## orthorhombic CsKAs3 [Fmmm, #69]
r²SCAN results
average volume per atom: 36 A^3/atom

## tetragonal Ga2AlBN4 [P-42m, #111], +0.75% biaxial strain parallel to (001)
GGA-PBEsol results
average volume per atom: 10 A^3/atom

## trigonal KY2S3 [P-3m1, #164]
r2SCAN+rVV10 results
average volume per atom: 24 A^3/atom

## cubic digold sulfide [Pn-3m, #224]
HSEsol results
average volume per atom: 24 A^3/atom
experimental value: volume = 21.09 Å³/atom (diffraction)